Calculated properties

formula, space group, system, method, K0 [GPa], experimental value
matlockite-type BaFI, P4/nmm, -, DFT-PBEsol, 34, "bulk modulus = 36 GPa (powder, high-pressure X-ray diffraction)"
LiSc2NbC2, P63/mmc, -, DFT (r2SCAN), 69, -
MgZnSe2, R-3m, -1.2% axial strain in the [0001] direction, DFT-PBEsol, 75, -
RuIrCuPt, P4mm, -, DFT-PBEsol, 280, -